Simulation summary

[DFT (LDA)] Pb2CdHgSe4 (I-42m): volume = 32.9 Å³ per atom
[DFT (r2SCAN)] CaCr2Bi2 (Pmma): volume = 23.8 Å³ per atom
[r²SCAN+rVV10] RbTlMnSe2 (C2/m): volume = 31.2 Å³ per atom
[DFT (r2SCAN)] ZnTi6N4 (R-3m): volume = 11.5 Å³ per atom
[hybrid DFT (HSE06)] Li4Sn2S5O (Cm): volume = 19.9 Å³ per atom
[DFT (r2SCAN)] Ge0.5Ir0.5O2 (P42/mnm), random solid solution: volume = 10.0 Å³ per atom
[SOGGA11] FeAlSn (I4mm): volume = 16.5 Å³ per atom
[r²SCAN+rVV10] Ag2CdSnS4 (Pm): volume = 24.4 Å³ per atom
[DFT (r2SCAN)] ScZr2Au (P4mm): volume = 21.7 Å³ per atom
[DFT (r2SCAN)] Hf8Pt (I4/mmm): volume = 20.8 Å³ per atom
[DFT (r2SCAN)] Ba2La3Ti3NbO15 (P3c1): volume = 13.2 Å³ per atom
[AM05+U] Cu3VS3Se (R3m), +1.5% uniaxial strain along [11-20]: volume = 20.1 Å³ per atom
[r²SCAN+rVV10] FrYCdS3 (Cmcm): volume = 28.9 Å³ per atom
[PET-OMat-S (machine-learned potential)] AgInSe2 (Pmn21): volume = 29.3 Å³ per atom [measured: AgInSe2 (I-42d): volume 27.27 Å³/atom (diffraction)]
[BEEF-vdW] Zr2HgAl (I4/mmm): volume = 20.6 Å³ per atom
[DFT (r2SCAN)] LaPd5Au2 (I4/mmm): volume = 17.4 Å³ per atom
[DFT (r2SCAN)] inverse spinel NiAl2O4 (P4122): volume = 9.2 Å³ per atom
[WC] CsZn4P3 (P4/mmm), +2.4% uniaxial strain along [001]: volume = 21.0 Å³ per atom [measured: unstrained CsZn4P3 (P4/mmm): volume 21.56 Å³/atom (200 K, diffraction)]
[DFT (r2SCAN)] Ra2YbSnO6 (Fm-3m): volume = 15.4 Å³ per atom
[DFT (r2SCAN)] GaBP2 (Cm): volume = 15.7 Å³ per atom
[SevenNet-0 (machine-learned potential)] Sr3La4O9 (R3): volume = 18.9 Å³ per atom
[hybrid DFT (HSE06)] La2AlSi2 (Immm): volume = 23.4 Å³ per atom
[DFT (r2SCAN)] ZrRu2P2 (I4/mmm): volume = 14.6 Å³ per atom
[r²SCAN+rVV10] SbTe3 (Pmmm): volume = 31.4 Å³ per atom